Crystal	Space group	System	Method	Remark	Volume [Å³ per atom]	measured
Zr3Ti2Ge3	P6_3/mcm, no. 193	-	r2SCAN+rVV10	-	18.0	-
Rb2PdS2	Immm, no. 71	-	DFT (PBEsol)	-	25.6	-
L21 SmAg2In	-	-	r2SCAN meta-GGA	-	21.6	volume 21.45 Å³/atom (diffraction)
PbHgNpCl6	P-31c	-	r2SCAN+rVV10	-	35.1	-
Cu2CdSiO4	C2/m, no. 12	-	r2SCAN meta-GGA	-	11.6	-
B2 ScAg	Pm-3m	-	PBE+D3	-	19.4	volume 19.86 Å³/atom (diffraction)
Ti3NbSiC2	Cmcm	-	PET-MAD-S 1.6 (machine-learned potential)	-	12.8	-
CaCd2Sb2	P-3m1, no. 164	-	vdW-DF-cx	-	28.4	volume 28.44 Å³/atom (diffraction)
IrPt	R-3m, no. 166	-	DFT-LDA	-	14.3	-
CoGa2Se3	P3m1	-	r2SCAN+rVV10	-	23.1	-
Sr8TiRuO12	R-3, no. 148	-	MACE-MPA-0 (machine-learned potential)	-	15.2	-
ZrSnPtS6	P3m1, no. 156	(0001)-plane biaxial strain: +1%	r2SCAN+D3(BJ)	-	21.6	-
Ba3Sc2Cu2O5S2	I4/mmm, no. 139	(110)-plane biaxial strain: -1%	MACE-MPA-0 (machine-learned potential)	-	16.8	-
PtAlRhO6	P-31c, no. 163	-	r2SCAN meta-GGA	-	9.8	-
Au6GaAl3	P21/m	-	r2SCAN meta-GGA	-	17.4	-
SnAs2Se4	R-3m	-	r2SCAN+rVV10	-	24.0	-
thionyl difluoride	Cm, no. 8	-	r2SCAN+rVV10	-	15.9	-
cubic silver orthomolybdate	-	-	BLYP	-	15.7	volume 14.45 Å³/atom (298 K, diffraction)
Y0.667Sc5.333WO12	R-3, no. 148	disordered solid solution	r2SCAN meta-GGA	-	11.6	-
TaVIr2O8	Immm, no. 71	(001)-plane biaxial strain: +1%	r2SCAN meta-GGA	-	11.0	-
Ba2Zn4Ga3Si	P-4m2	-	r2SCAN meta-GGA	-	21.6	-
FeIr3	Pm-3m, no. 221	-	DFT-LDA	not the ground state; doubtful	12.9	-
VSbO4Se	P2_1, no. 4	-	r2SCAN+U+rVV10	-	14.9	-
CsCu2Se2	I4/mmm, no. 139	-	r2SCAN meta-GGA	-	24.1	-